compound  space group  case  experiment  functional  volume [Å³ per atom]
Sc6WSb2  P-62m  -  -  DFT (r2SCAN)  22.9
rhombohedral AgBS2  R3c  -  -  DFT (r2SCAN)  21.2
orthorhombic Co5Fe2Hf2  Fmmm  -  -  DFT (r2SCAN)  13.1
monoclinic Sr2KSi3ON5  P2_1/c  -  -  DFT (r2SCAN)  14.1
pilsenite (Bi4Te3)  -  -  volume = 34.22 Å³/atom (diffraction)  vdW-DF3-opt2  34.6
La5SnBi2  Pbam  -  -  r2SCAN+rVV10  34.4
monoclinic oxovanadium(V) phosphate  C2/m  -  VO(PO4) (Pnma): volume = 11.87 Å³/atom (diffraction)  r2SCAN+rVV10  11.5
orthorhombic AgCa  Cmcm  -  volume = 27.05 Å³/atom (diffraction)  DFT (r2SCAN)  26.8
orthorhombic titanium monoboride  Pnma  -  volume = 10.67 Å³/atom (diffraction)  MS-B86bl  10.7
orthorhombic GaSrBaGe  Amm2  -  -  DFT (r2SCAN)  32.5
Ta2NbN3  P-62c  -  -  DFT (LDA)  11.1
γ-molybdenum monocarbide  P-6m2  -  -  DFT (r2SCAN)  10.3
cubic CsZr2As3O12  P2_13  -  -  DFT (r2SCAN)  16.8
monoclinic UPb2Tl3S6  C2/m  -  -  r2SCAN+rVV10  27.2
Ti2Cu  Cmcm  -  -  DFT (r2SCAN)  15.2
rhombohedral Al2Zn3Ag6  R-3m  -  -  DFT (r2SCAN)  16.1
cubic Ru4ZrMg  F-43m  -  -  DFT (PBEsol)  15.7
orthorhombic Al4HfGeSb  Amm2  -  -  DFT (r2SCAN)  21.1
rhombohedral SnSc2S  R-3m  -  -  PET-MAD-S 1.6 (machine-learned potential)  20.7
tetragonal CdYCaNaF8  I-4m2  -  -  DFT (r2SCAN)  13.2
Hf0.875Zr0.125SiO4  I4_1/amd  random substitutional alloy  -  DFT (r2SCAN)  10.8
hexagonal Sc4C2SbTe  P-6m2  -  -  DFT (r2SCAN)  18.1
orthorhombic BiLi4K2Sb  Pmm2  -  -  r2SCAN+rVV10  27.7
Cl  Cmce  -  volume = 27.53 Å³/atom (22 K, diffraction)  r2SCAN+D3(BJ)  26.4
orthorhombic carbon bisulfide  Pbcn  -  -  DFT (LDA)  22.5
tetragonal ordered Ta2.5Nb0.5C2  P4/m  at 1.5 GPa  -  CHGNet 0.3.0 (machine-learned potential)  12.4
RbSn2Br5  I4/mcm  -  -  r2SCAN+rVV10  31.9
monoclinic TlEr2W2O12As  C2/c  -  -  PBE0  19.4
Be2GeS4  I-42m  -  -  r2SCAN+rVV10  17.4
monoclinic Al8PdCd15Ag8O32  C2  -  -  DFT (r2SCAN)  14.2
stannite Cu2CdSiTe4  I-42m  +2.4% biaxial strain in the (110) plane  -  DFT (PBEsol)  28.2
tetragonal Nd6Sr21O26  I4/mmm  -  -  DFT (r2SCAN)  17.2